Computed values

At the r2SCAN with HSE06 band edges level, a substitutional Ni impurity at the Ta site in Ca2Ta2O7 (C2/m, no. 12) (in the growth that favours it most) (remark: further charges may be stable) shows a formation energy with Fermi level at valence band top (charge +3) of 2.05 eV, a formation energy with Fermi level at valence band top (charge +1) of 2.41 eV, a formation energy with Fermi level at valence band top (charge 0) of 3.75 eV, a formation energy with Fermi level at valence band top (charge -1) of 5.55 eV and a formation energy with Fermi level at valence band top (charge -2) of 8.46 eV.
At the r2SCAN+rVV10 level, Na2LiPbBr5 (Cmc21) shows a volume of 29 Å³ per atom.
At the DFT (r2SCAN) level, CaPt2In3 (Pn-3m, no. 224) shows an energy of formation of -0.7 eV per atom.
At the r2SCAN+rVV10 shifted to the HSE06 gap level, C12H8CuN4O2 (P21, no. 4) shows a refractive index at 589 nm (along b) of 1.73, a refractive index at 589 nm (at 52° from a) of 1.74 and a refractive index at 589 nm (at 32° from c) of 2.03.
At the DFT (r2SCAN) level, CrNb5O6 (P4/mmm, no. 123) shows a volume of 12 Å³ per atom.
According to DFT (r2SCAN), Au3Cu13 (Amm2, no. 38) has a density of states within about 0.4 eV of the Fermi level of 0.281 states/eV per atom.
At the r2SCAN+U level, CrMoO4 (Cmmm, no. 65) shows an energy of formation of -2.2 eV per atom.
At the r2SCAN+U level, MoO2 (Fm-3m, no. 225) shows an other spins edge below the valence band top of 0.72 eV and an other spins edge above the conduction band bottom of 0.28 eV.
According to hybrid DFT (HSE06), C12H6N2S3 (P-1, no. 2) has a calculated band gap of 2.7 eV.
At the DFT (r2SCAN) level, AgLiHgSiSe4 (I-4, no. 82) shows a lowest optical phonon at the zone centre (negative if imaginary) of 26.43 cm⁻¹.
According to DFT (r2SCAN), Y2NiRu (Amm2, no. 38) has a states at the Fermi level per eV per atom of its element (Y 4d) of 0.33, a states at the Fermi level per eV per atom of its element (Ni 3d) of 0.43 and a states at the Fermi level per eV per atom of its element (Ru 4d) of 0.86.
At the DFT (r2SCAN) level, Ba2CdB6O12 (R-3, no. 148) shows an electron Frohlich coupling of 2.87, an electron polaron binding of 148 meV, an electron polaron mass of 1.0 m_e and a mean longitudinal polar phonon of 49 meV.
At the r2SCAN+U level, KMnCmWO6 (P21, no. 4) shows an electron density of states mass of 2.0 m_e, an effective density of conduction states at 300 K of 6.9e+19 per cm³, a distance to the next conduction band of its spin of 0.15 eV, a hole mass of 3.1 m_e, a hole density of states mass of 6.8 m_e and an effective density of valence states at 300 K of 4.5e+20 per cm³.
According to DFT (r2SCAN), Ca2BiAlO6 (P21/c) has an electron density of states mass of 0.73 m_e, an effective density of conduction states at 300 K of 1.6e+19 per cm³, a distance to the next conduction band of 0.87 eV, a hole mass of 4.1 m_e, a hole density of states mass of 6.8 m_e and an effective density of valence states at 300 K of 4.4e+20 per cm³.
According to DFT (r2SCAN), Na2SrIrO4 (I-4m2) has an electrons per atom (filled shells, Ir 5d) of 6.6, a band centre from the valence band top (filled shells, Ir 5d) of -3.89 eV, an electrons per atom (filled shells, O 2p) of 5.1 and a band centre from the valence band top (filled shells, O 2p) of -3.14 eV.
At the r2SCAN+DMFT at 600 K with no U on the anions and a fixed double counting, paramagnetic, from the conductivity under 0.5 eV level, CaFe2As2 (I4/mmm, no. 139) shows a plasma energy of the conductivity under 0.5 eV by DMFT of 2.90 eV.
According to DFT (r2SCAN), Sr2MgAu4Ge3 (P-4m2, no. 115) has a colour CIELAB (L*) of 78, a colour CIELAB (a*) of -5, a colour CIELAB (b*) of 5 and a colour CIELAB (C*) of 7.
At the DFT (r2SCAN) level, Zr3TaC4 (Pm-3m) shows a shear modulus of 197 GPa and a Young's modulus of 470 GPa.
According to DFT (r2SCAN), RaAgF4 (I4/mcm, no. 140) has a mean spins with what they induce (Ag) of 1 μB.
At the anisotropic Eliashberg theory in r2SCAN level, Pd3BiTe (R3, no. 146) shows a superconducting temperature by anisotropic Eliashberg theory in r2SCAN of 0.7 K.
According to DFT (r2SCAN), Zr2Zn2Sn (C2/m) has a volume of 19 Å³ per atom.
According to DFT (r2SCAN), Sc2HfPt3 (Immm, no. 71) has a states at the Fermi level per eV per atom of its element (Sc 3d) of 0.62, a states at the Fermi level per eV per atom of its element (Hf 5d) of 0.50 and a states at the Fermi level per eV per atom of its element (Pt 5d) of 0.10.
According to DFT (r2SCAN), GaCmO3 (Pnma, no. 62) has an electron mass (along a) of 0.36 m_e, an electron mass (along b) of 0.42 m_e and an electron mass (along c) of 0.44 m_e.
At the WC level, Li2O (P42/mnm, no. 136) (+1% biaxial strain in the (001) plane) shows a volume of 10 Å³ per atom. In experiments on unstrained Li2O (Fm-3m), the volume is 8.26 Å³/atom (diffraction).